By experiment, one obtains for ScAs (Fm-3m, 8 atoms per cell, diffraction) a unit cell volume of 163 Å³. By experiment, one obtains for AgFeO2 (delafossite, R-3m, hexagonal axes, Z = 3, powder, Guinier camera XRD) a unit cell volume of 149 Å³. By experiment, one obtains for La4Os6O19 (I23, 58 atoms per cell, diffraction) a unit cell volume of 741 Å³. Measurements on Rb2PuCl5 (Pnma, 32 atoms per cell, diffraction) yield a unit cell volume of 954 Å³. Measurements on Ba6Fe8S15 (I4/m, Z = 2, diffraction) yield a unit cell volume of 1340 Å³. Measurements on C8H10FNO4 (C2, 96 atoms per cell, 150 K, diffraction) yield a unit cell volume of 847 Å³. By experiment, one obtains for LiAlC4H12 (P21/c, 72 atoms per cell, 100 K, diffraction) a unit cell volume of 702 Å³. Measurements on Ti5Si3 (D8_8, P63/mcm, Z = 2) yield a unit cell volume of 246 Å³.